formula & symmetry & system & theory & remark & result & measured \\
\hline
Ca2Ge0.75Si0.25O4 & Pnma & randomly mixed alloy & HSE06 & - & calculated band gap with SOC 5.52 eV; calculated Eg^dir 5.70 eV; calculated band gap bowing parameter 0.34 eV & - \\
wurtzite ZnTe & P63mc & - & bond-order (force field) & without LO-TO splitting & highest Γ-point phonon frequency 242 cm-1 & ZnTe (zinc blende, F-43m): highest zone-centre phonon = 177 cm⁻¹ (single crystal, 300 K, off-resonance Raman) \\
Sc3TiMnP5 & P3m1 & - & r²SCAN+rVV10 & - & cell volume per atom 17.3 Å3/atom & - \\
Ca2AgAu4Si3 & P-4m2 & - & r²SCAN & - & EFG Vzz (Ca) 0.78 ×10²¹ V/m²; EFG asymmetry parameter η at the Ca site 0.27; absolute value of the nuclear quadrupole coupling constant of calcium 0.765 MHz; highest-frequency Ca NQR line 0.163 MHz; EFG Vzz (Ag) 5.94 ×10²¹ V/m²; EFG asymmetry parameter η at the Ag site 0.00 & - \\
ordered Hg0.5Zn0.5Se & P-4m2 & at 3 GPa & PBEsol & - & lowest q = 0 optical phonon frequency ν_opt (minus sign if imaginary) 27.86 cm-1; direction-averaged lattice contribution to the thermal conductivity at 300 K 1.656 W/m·K; lattice thermal conductivity κ⊥ (normal to c) at 300 K 1.890 W/m·K; lattice thermal conductivity κL along c at 300 K 1.189 W/m·K; κl,avg (300 K, no isotope scattering) 1.669 W/m·K & - \\
amorphous (HfO2)0.699(La2O3)0.205(SrO)0.096 & - & - & r²SCAN+rVV10 & a learned potential made the glass; this method failed its lab check; its conductivities tend to be low & thermal conductivity at 600 K from Allen-Feldman theory 0.842 W/m·K & - \\
Fm-3m Ir(110) on I4/mmm KrF2(101) & - & - & r²SCAN+rVV10 & - & minimum distance across the interface d_min 1.91 angstrom; interface dipole potential step ΔV -1.35 eV & - \\
BaS6Sc2Sr & Cm & - & MACE-MPA-0+D3(BJ) (machine-learned potential) & - & lowest q = 0 optical phonon frequency ν_opt (minus sign if imaginary) 64.73 cm-1 & - \\